Computed values

compound	space group	system	expt.	theory	average volume per atom [Å3/atom]
copper arsenide (Cu<sub>3</sub>As<sub>2</sub>)	#12	-	-	r2SCAN+rVV10	15
Al4O5	P21	-	-	r2SCAN meta-GGA	10
BaBiCuLaO<sub>5</sub>	#99	-	-	r2SCAN+U	16
intermetallic ScCo<sub>2</sub>Sn	#225	(001)-plane biaxial strain: -1.5%	unstrained ScCo2Sn (Fm-3m): volume = 14.81 Å³/atom (diffraction)	DFT (PBEsol)	14
Ag2SeO4	I-42m	-	Ag2SeO4 (Fddd): volume = 14.60 Å³/atom (diffraction)	r2SCAN meta-GGA	16
intermetallic HfPd<sub>6</sub>Ag	#123	-	-	r2SCAN meta-GGA	16
barium strontium sulfide (BaSr<sub>2</sub>S<sub>3</sub>)	#71	-	-	HSE06 hybrid DFT	31
HO<sub>3</sub>ScSr<sub>2</sub>	#107	-	-	r2SCAN meta-GGA	15